Comparing methods with experiment: formation energy

### zinc-blende GaP (F-43m)
| source | value | notes |
|---|---|---|
| GGA-PBEsol | -0.406 eV/atom | calculated |
| HSE | -0.521 eV/atom | calculated |
| PET-OMAD-S+D3(BJ) (machine-learned potential) | -0.377 eV/atom | calculated |
| r²SCAN | -0.526 eV/atom | calculated |
| LDA | -0.415 eV/atom | calculated |
| experiment | -100.4 kJ/mol, or -0.5203 eV/atom | formation enthalpy, zincblende, 298.15 K |

### β-PbO (Pbcm)
| source | value | notes |
|---|---|---|
| HSE06+D3 | -1.043 eV/atom | calculated |
| LDA | -1.393 eV/atom | calculated |
| rVV10 | -1.234 eV/atom | calculated |
| PBE+D3(BJ) | -1.133 eV/atom | calculated |
| r²SCAN | -1.237 eV/atom | calculated |
| experiment | -215.33 kJ/mol, or -1.1159 eV/atom | formation enthalpy, β, yellow, orthorhombic, 298.15 K |

### NdAlO3 perovskite (R-3c)
| source | value | notes |
|---|---|---|
| r²SCAN | -3.577 eV/atom | calculated |
| GGA-PBE | -3.216 eV/atom | calculated |
| LDA | -3.66 eV/atom | calculated |
| HSE | -3.399 eV/atom | calculated |
| GGA-PBEsol | -3.37 eV/atom | calculated |
| experiment | -1794.1 kJ/mol, or -3.7189 eV/atom | formation enthalpy, perovskite, 298 K |

### CoTe6O13 (R-3)
| source | value | notes |
|---|---|---|
| r²SCAN+U | -1.181 eV/atom | calculated |
| experiment | -2213 kJ/mol, or -1.147 eV per atom | formation enthalpy, at 298 K, by acid-solution calorimetry |

### MnPd2Ga (Fm-3m)
| source | value | notes |
|---|---|---|
| HSE | -0.77 eV/atom | calculated |
| r²SCAN | -0.601 eV/atom | calculated |
| LDA | -0.325 eV/atom | calculated |
| GGA-PBEsol | -0.428 eV/atom | calculated |
| r²SCAN+rVV10 | -0.612 eV/atom | calculated |
| experiment | -218 kJ/mol, or -0.565 eV/atom | formation enthalpy, L21 |

### Ge4Sb2Te7 (R-3m)
| source | value | notes |
|---|---|---|
| r²SCAN+D4 | -0.057 eV/atom | calculated |
| rev-vdW-DF2 | -0.108 eV/atom | calculated |
| r²SCAN+rVV10 | -0.066 eV/atom | calculated |
| experiment | -134.9 kJ/mol, or -0.10755 eV/atom | formation enthalpy, layered tetradymite-like, 298 K, silver-saturated, extrapolated from 455-505 K, EMF of galvanic cells |

### YCl3 (C2/m)
| source | value | notes |
|---|---|---|
| HSEsol | -2.521 eV/atom | calculated |
| LDA | -2.493 eV/atom | calculated |
| GGA-PBE | -2.358 eV/atom | calculated |
| GGA-PBEsol | -2.36 eV/atom | calculated |
| HSE | -2.507 eV/atom | calculated |
| experiment | -1000 kJ/mol, or -2.5911 eV/atom | formation enthalpy, single crystal, 298 K |
| experiment | -234.8 kcal/mol, or -2.545 eV/atom | formation enthalpy, 298 K, solution calorimetry |
| experiment | -1000 kJ/mol, or -2.591 eV/atom | formation enthalpy, 298 K, evaluated from experimental literature data |

### HgF2 (Fm-3m)
| source | value | notes |
|---|---|---|
| GGA-PBEsol | -1.414 eV/atom | calculated |
| LDA | -1.634 eV/atom | calculated |
| GGA-PBE | -1.391 eV/atom | calculated |
| r²SCAN | -1.614 eV/atom | calculated |
| HSE | -1.492 eV/atom | calculated |
| experiment | -422.6 kJ/mol, or -1.46 eV/atom | formation enthalpy, cubic, 298 K |
| experiment | -405 kJ/mol, or -1.4 eV/atom | formation enthalpy, 298 K |

### libethenite (Cu2(PO4)(OH))
| source | value | notes |
|---|---|---|
| SevenNet-0+D3(BJ) (machine-learned potential) | -1.29 eV/atom | calculated |
| GGA-PBE | -1.281 eV/atom | calculated |
| r²SCAN | -1.47 eV/atom | calculated |
| experiment | -1384 kJ/mol, or -1.594 eV/atom | formation enthalpy, powder, 298.15 K, acid-solution calorimetry in 5 N HCl |

### thiospinel FeCr2S4
| source | value | notes |
|---|---|---|
| r²SCAN | -0.952 eV/atom | calculated |
| GGA-PBE | -0.632 eV/atom | calculated |
| PBE0 | -1.036 eV/atom | calculated |
| LDA | -0.577 eV/atom | calculated |
| HSE | -1.03 eV/atom | calculated |
| experiment | -566.8 kJ/mol, or -0.8392 eV/atom | formation enthalpy, daubreelite, 298.15 K |

### PuS (Fm-3m)
| source | value | notes |
|---|---|---|
| GGA-PBE | -1.799 eV/atom | calculated |
| experiment | -105 kcal/mol, or -2.2766 eV/atom | formation enthalpy, 298 K |

### NH4HCO2 (Pc)
| source | value | notes |
|---|---|---|
| the RPA on formation and cohesion (on r²SCAN's orbitals) | -0.68 eV/atom | calculated |
| r²SCAN+rVV10 | -0.752 eV/atom | calculated |
| experiment | -567.5 kJ/mol, or -0.6535 eV/atom | formation enthalpy, quoted from a thermochemical compilation |

### β-Ba(OH)2
| source | value | notes |
|---|---|---|
| r²SCAN | -1.939 eV/atom | calculated |
| r²SCAN+rVV10 | -1.986 eV/atom | calculated |
| experiment | -946.5 kJ/mol, or -1.962 eV per atom | formation enthalpy |

### MgPt (P213)
| source | value | notes |
|---|---|---|
| GGA-PBE | -0.705 eV/atom | calculated |
| r²SCAN | -0.75 eV/atom | calculated |
| GGA-PBEsol | -0.665 eV/atom | calculated |
| LDA | -0.698 eV/atom | calculated |
| PET-MAD-S 1.6 (machine-learned potential) | -0.755 eV/atom | calculated |
| experiment | -157 kJ/mol, or -0.816 eV per atom | formation enthalpy, at 298 K, by solution calorimetry |

### tetragonal KO2
| source | value | notes |
|---|---|---|
| GGA-PBE | -0.866 eV/atom | calculated |
| HSE | -0.827 eV/atom | calculated |
| PBE0 | -0.835 eV/atom | calculated |
| LDA | -1.116 eV/atom | calculated |
| r²SCAN | -0.934 eV/atom | calculated |
| experiment | -284.5 kJ/mol, or -0.9829 eV/atom | formation enthalpy, tetragonal, 298 K |
| experiment | -67.6 kcal/mol, or -0.977 eV/atom | formation enthalpy, 298 K |

### O3-NaCrO2 (R-3m)
| source | value | notes |
|---|---|---|
| r²SCAN | -2.288 eV/atom | calculated |
| r²SCAN+rVV10 | -2.332 eV/atom | calculated |
| HSE | -2.178 eV/atom | calculated |
| r²SCAN+U | -2.273 eV/atom | calculated |
| GGA-PBE | -1.904 eV/atom | calculated |
| experiment | -876.5 kJ/mol, or -2.271 eV/atom | formation enthalpy, hexagonal, 298 K |
| experiment | -208.9 kcal/mol, or -2.265 eV/atom | formation enthalpy, 298 K |
| experiment | -875.3 kJ/mol, or -2.268 eV/atom | formation enthalpy, 298 K |